Computed values

Ca2IrPt3Si4 in P-4m2
functional: r²SCAN
a-axis lattice constant: 4.100 Å
c: 10.13 Å

CdCl2-type nickelous iodide in R-3m
functional: r²SCAN+U+rVV10
rms displacement of Ni along c at 298 K: 0.144 Å
square root of the mean-square displacement (MSD) of Ni along an axis normal to c at 298 K: 0.106 Å
rms displacement of I along c at 298 K: 0.136 Å
square root of the mean-square displacement (MSD) of I along an axis normal to c at 298 K: 0.111 Å

La2MgCu3Ge4 in P-4m2
functional: r²SCAN
number of electrons in occupied 5d states per La atom: 2.3
barycentre of the filled part of the La 5d band referenced to the Fermi energy: -2.67 eV
number of electrons in occupied 4f states per La atom: 0.2
barycentre of the filled part of the La 4f band referenced to the Fermi energy: -1.70 eV
number of electrons in occupied 3d states per Cu atom: 9.7
barycentre of the filled part of the Cu 3d band referenced to the Fermi energy: -3.38 eV

BaAuScSe3 in P21/m, conduction electrons
functional: HSE06 + spin-orbit coupling
maximum S²σ/τ at 300 K: 6.2 ×10¹⁰ W/(m K² s)
maximum S²σ/τ at 600 K: 12 ×10¹⁰ W/(m K² s)
maximum S²σ/τ at 900 K: 18 ×10¹⁰ W/(m K² s)

GaAl3N4 in R3m, P = 8 GPa
functional: vdW-DF3-opt1
mean atomic volume: 10.4 Å^3/atom

Zr8Ga2C3N3 in P-3m1
functional: r²SCAN
average Bader volume per Zr atom: 12.8 Å^3
average Bader volume per Ga atom: 24.6 Å^3
average Bader volume per C atom: 14.4 Å^3
average Bader volume per N atom: 12.8 Å^3

wurtzite MgSe in P63mc, (10-10) surface, ending in MgSe over MgSe
functional: r²SCAN+rVV10
theoretical surface gap: 3.12 eV

AgAl in P4/mmm, (100) surface, 12.8 Å film
functional: HISS
remark: doubtful: it includes the strain energy of another functional's geometry
surface energy γ: 0.89 J/m²

Tl5At2Cl3 in C2/m
functional: r²SCAN+rVV10
number of electrons in occupied 6s states per Tl atom: 1.9
centroid of the occupied Tl 6s PDOS (E_VBM = 0): -4.11 eV
number of electrons in occupied 6p states per Tl atom: 0.9
number of electrons in occupied 6p states per At atom: 5.1
centroid of the occupied At 6p PDOS (E_VBM = 0): -1.40 eV
number of electrons in occupied 3p states per Cl atom: 5.4

GeH3SCl3 in Cm
functional: r²SCAN+rVV10
NN H–S separation: 1.36 Å
NN H–Cl separation: 2.13 Å
NN Ge–Cl separation: 2.34 Å

P4/nmm AgLaOS(001) on P63/mmc WSe2(0001)
functional: r²SCAN+rVV10
W_sep: 0.715 J/m²
shortest interatomic distance across the interface: 2.55 Å
interfacial dipole: 0.0766 eV

HfRhSn in P-62m
functional: r²SCAN
electronic density of states N(EF) with SO coupling: 0.25 per eV per atom

scandium thiophosphate in P-1, temperature: 600 K
functional: r²SCAN+rVV10
phonon frequency at 50% of cumulative κ_lat (grain size 100 nm): 50 cm^-1
phonon frequency at 90% of cumulative κ_lat (grain size 100 nm): 150 cm^-1

InGa4Sb2P3 in Cm
functional: r²SCAN+D3(BJ)-ATM
hole effective mass (harmonic mean over directions): 0.142 m_e
ΔH_mix relative to InGa4Sb5 (Imm2) and InGa4P5 (Imm2): 44.51 meV atom⁻¹

Bi5Nb3O15 in Pnc2
functional: r²SCAN+rVV10
Psp: 59.2 μC/cm2
ferroelectric switching barrier (upper bound): 40.9 meV atom⁻¹
polar double-well depth (upper bound): 40.9 meV atom⁻¹
ideal polarisation reversal field (upper limit): 12.2 MV/cm
nonpolar reference energy per atom above the polar state: 40.9 meV atom⁻¹

C8H10O8P2U in P21/c
functional: r²SCAN+rVV10
remark: without LO-TO splitting
highest phonon wavenumber at q = 0 (without LO–TO splitting): 3173 cm^-1

MgLiP in P4/nmm
functional: GGA-PBEsol
enthalpy of formation: -0.70 eV atom⁻¹

SrAg5(0001)/InGaP2(100) [zincblende (110)]
functional: r²SCAN+rVV10
remark: this method failed a lab check: work of separation
W_sep: 1.37 J/m²

MgScHfTiO6 in R3
functional: HSE06
theoretical energy band gap: 2.51 eV

C10H13ClN6O3 in P-1
functional: r²SCAN+rVV10
number of electrons in occupied 2p states per C atom: 2.3
centroid of the occupied C 2p PDOS (E_VBM = 0): -6.42 eV
number of electrons in occupied 1s states per H atom: 0.6
centroid of the occupied H 1s PDOS (E_VBM = 0): -7.20 eV
number of electrons in occupied 2p states per O atom: 4.3
centroid of the occupied O 2p PDOS (E_VBM = 0): -5.19 eV

BaPtGe2 in Cmcm
functional: r²SCAN
barium 5d density of states at the Fermi energy per eV per barium atom: 0.29
platinum 5d density of states at the Fermi energy per eV per platinum atom: 0.23
germanium 4s density of states at the Fermi energy per eV per germanium atom: 0.030
germanium 4p density of states at the Fermi energy per eV per germanium atom: 0.34

Cd7HgS8 in P3m1
functional: PET-MAD-S 1.6 (machine-learned potential)
Hill shear modulus: 14.56 GPa
isotropic Young's modulus in the Voigt–Reuss–Hill (VRH) scheme: 40.44 GPa
elastic stiffness coefficient c11: 82.24 GPa
elastic stiffness coefficient c12: 53.98 GPa
elastic stiffness coefficient c13: 45.30 GPa
elastic stiffness coefficient c33: 89.86 GPa

Y2MgMnC in P4/mmm
functional: r²SCAN
average Bader volume per Y atom: 18.2 Å^3
average Bader volume per Mg atom: 25.5 Å^3
average Bader volume per Mn atom: 22.9 Å^3
average Bader volume per C atom: 16.7 Å^3

KTA in Pna21
functional: r²SCAN
a-axis lattice constant: 13.142 Å
length of lattice vector b: 6.587 Å
c: 10.782 Å
expt.: a = 13.103, b = 6.558, c = 10.746 Å (293 K, diffraction, on the paper's own axes)

NiSiP2 in R3m
functional: BEEF-vdW
near-Fermi-level density of states (DOS, window half-width ≈ 0.4 eV): 0.401 states/eV per atom

WFe4Ni in F-43m
functional: r²SCAN
density of states at the Fermi energy: 0.87 per eV per atom

KVCl6(112) surface in I-4
functional: r²SCAN+rVV10
surface energy γ: 0.15 J/m²

alpha-MgCl2 in R-3m
functional: r²SCAN+rVV10
average Bader volume per Mg atom: 5.4 Å^3
average Bader volume per Cl atom: 30.4 Å^3

KBiZn4O7 in P63mc
functional: r²SCAN
energy separation between the two highest valence bands: 0.00 eV

Sm2Ru3Ge5 in Ibam
functional: r²SCAN
number of electrons in occupied 5d states per Sm atom: 2.2
barycentre of the filled part of the Sm 5d band referenced to the Fermi energy: -2.81 eV
number of electrons in occupied 4d states per Ru atom: 7.5
barycentre of the filled part of the Ru 4d band referenced to the Fermi energy: -2.48 eV
number of electrons in occupied 4s states per Ge atom: 1.3
barycentre of the filled part of the Ge 4s band referenced to the Fermi energy: -9.13 eV

Na3PtGa3O8 in R-3m
functional: HSE06
theoretical minimum direct band gap: 4.57 eV
theoretical band gap with SOC: 4.23 eV
theoretical lowest direct bandgap including spin-orbit interaction: 4.40 eV

Rb6InAs3 in P21/m
functional: r²SCAN+rVV10
formation energy relative to the convex hull: 0.0 meV atom⁻¹
cohesive energy per atom: 2.24 eV atom⁻¹
crystal density: 3.99 g/cm³